DFT results

r2SCAN+D4 run on I-copper tungsten sulfide finished: electron DOS mass = 1.94 m_e, minimum interband spacing to the next-higher band over near-edge electron states = 0.06 eV, lightest principal electron mass = 1.05 m_e, electron effective mass in the heaviest direction = 8.71 m_e, energy of the next band above the CBM at the same k-point, relative to the CBM = 0.16 eV, hole DOS mass = 2.30 m_e
r2SCAN+rVV10 run on Li1 Sb1 Te2 [No. 166] finished: atomic volume = 28.2 Å3/atom
DFT (r2SCAN) run on chalcopyrite CdSnAs2 [I-42d] finished: magnetic moment per atom = 0.00 μB/atom
HSE (25% exact exchange in Si, 33% in Ge) defect energies in mass action run on 10^20.1 cm⁻³ Ga-doped silicon grown at a temperature of 1200 °C (remark: in holes, at the solubility limit) finished: doping limit in cm⁻³ (log10) = 20.06
DFT (r2SCAN) run on K3Mo2Cl9 (potassium nonachlorodimolybdate(III)) [No. 146] finished: maximum local magnetic moment = 1.67 μ_B, μ0M = 0.00 T, energetic preference for ferromagnetism over the lowest-lying alternative ordering = -162 meV per magnetic atom
r2SCAN+D4 run on F5 S3 Sb1 [No. 1] finished: formation enthalpy = -1.57 eV atom⁻¹
DFT (r2SCAN) run on B20 osmium monosilicide finished: crystal density = 13.46 g/cc, energy above the convex hull of competing phases = -2 meV atom⁻¹, cohesive energy Ec = 6.77 eV atom⁻¹ [expt.: density 13.71 g/cm³ (FeSi type)]
DFT (LDA) run on HfNb3C4 [Pm-3m] finished: formation enthalpy = -0.75 eV atom⁻¹
DFT (r2SCAN) run on Al3 B2 O20 P5 [No. 5] finished: magnetic moment per atom = 0.00 μB/atom
DFT (PBEsol) run on ZrS (zirconium monosulfide) [No. 129], [100], [001] shear strain component = +4.5% finished: electrical resistivity at 300 K = 36.8 micro-ohm cm
r2SCAN+D4 run on AsPH4Cl2 [Cm] finished: atomic volume = 17.1 Å3/atom
AM05 run on CuAl2-type AgIn2, (001)-plane biaxial strain: +0.5% finished: computed energy band gap = 0.00 eV [expt.: unstrained AgIn2 (C16, I4/mcm): band gap 0 eV (a metal, no gap)]
GFN1-xTB (tight binding) run on 3C-gallium phosphide, under 0.5 GPa pressure finished: atomic volume = 22.4 Å3/atom [expt.: GaP (F-43m) at ambient pressure: volume 20.24 Å³/atom (diffraction)]
DFT (r2SCAN) run on La1 Pt1 Sn1 [No. 216] finished: magnetic moment per atom = 0.26 μB/atom
PBE0 run on NaAsF6 (sodium hexafluoroarsenate) [No. 148] finished: atomic volume = 15.5 Å3/atom
r2SCAN+rVV10 run on Al1 Cr1 Te2 [No. 122] finished: electron DOS mass = 0.39 m_e, lightest principal electron mass = 0.26 m_e, electron effective mass in the heaviest direction = 0.92 m_e, energy of the next band above the CBM at the same k-point, relative to the CBM = 0.28 eV, hole DOS mass = 7.49 m_e, mh* along the lightest direction = 3.46 m_e
DFT (PBE) run on AgCd4Te5 [Imm2] finished: magnetic moment per atom = 0.00 μB/atom
DFT (r2SCAN) run on Ga4 Mo1 [No. 229] finished: computed energy band gap = 0.00 eV
an independent-particle absorption spectrum (r2SCAN+rVV10, shifted to HSE06's gap) run on Au2 Cs3 N12 Rb3 [No. 12], gap: HSE06, wavelength: 589, thickness: 500 finished: computed absorption onset relative to the band gap = 1.26 eV, variation of the optical absorption onset with polarisation = 0.46 eV, α at λ = 589 nm = 0.00 per μm, photovoltaic efficiency limit for an absorber thickness of 500 nm = 5.8 %
a learned potential, quasi-harmonic to first order, on a structure that the potential relaxed and DFT didn't run on Zr5Os3H [P63/mcm] finished: mean linear thermal expansivity at 300 K calculated with a machine-learned force field (MLFF) = 8.6 10⁻⁶/K, mean αL (ML potential, 300–1000 K) = 9.3 10⁻⁶/K, mean Grüneisen constant at 300 K using a machine-learned force field = 2.03, thermal pressure coefficient at 300 K from a machine-learning potential = 4.45 MPa/K, axial thermal expansivity along a at T = 300 K using a machine-learned force field = 9.7 10⁻⁶/K, αb (300 K, MLIP) = 9.7 10⁻⁶/K
r2SCAN+rVV10 run on YZnPO [R-3m] finished: crystal density = 5.14 g/cc, energy above the convex hull of competing phases = -48 meV atom⁻¹, cohesive energy Ec = 5.22 eV atom⁻¹
DFT (PBE) run on cubic diamond (carbon), under 12 GPa pressure finished: νH = 0.086, polycrystalline longitudinal sound velocity = 18.29 km s⁻¹, vt (polycrystal) = 12.31 km s⁻¹, θD from elastic constants = 2261 K [expt.: C (diamond, Fd-3m) at ambient pressure: Poisson's ratio 0.07 (298 K), longitudinal speed of sound 18.21 km/s (derived from measured elastic constants), transverse speed of sound 12.3 km/s (derived from measured elastic constants), Debye temperature 1850 K]
hybrid DFT (HSE06) run on Cs2TeO4 [Pnma] finished: computed energy band gap = 4.99 eV
DFT (r2SCAN) run on Na3AsS4 (sodium thioarsenate) [No. 31] finished: formation enthalpy = -0.87 eV atom⁻¹
DFT (r2SCAN) run on Ba1 H6 Mn1 Ru1 [No. 43] finished: crystal density = 4.61 g/cc, energy above the convex hull of competing phases = 20 meV atom⁻¹, cohesive energy Ec = 3.19 eV atom⁻¹
r2SCAN+rVV10 run on O8 Pb1 Sn1 W2 [No. 1] finished: formation enthalpy = -2.05 eV atom⁻¹
DFT (r2SCAN) run on Li1 Nd1 O2 [No. 59] finished: energy above the convex hull of competing phases = 31 meV atom⁻¹
HSE06@PBE run on zinc-blende GaAs [F-43m], +1.2% uniaxial strain along [110] finished: computed minimum direct band gap = 1.022 eV [expt.: unstrained GaAs (cubic, F-43m): band gap 1.42 eV (direct)]
DFT (r2SCAN) run on Ca1 H3 Rh1 [No. 194] finished: magnetic moment per atom = 0.00 μB/atom
DFT (PBEsol) run on GaAuPdSn [P3m1] finished: DOS within ~0.2 eV of EF = 0.422 states/eV per atom, average Fermi velocity = 8.890 10⁵ m/s, Voigt–Reuss–Hill shear modulus = 15.47 GPa, Young's modulus E in the Hill approximation = 44.35 GPa, elastic stiffness c11 = 113.5 GPa, elastic stiffness c12 = 106.5 GPa
DFT (r2SCAN) run on Li6SiSb [P4/mmm] finished: formation enthalpy = -0.46 eV atom⁻¹
DFT (PBE) run on Cu1 Li2 Sb1 [No. 216] finished: computed smallest valence-to-conduction band separation at the same k-point = 0.80 eV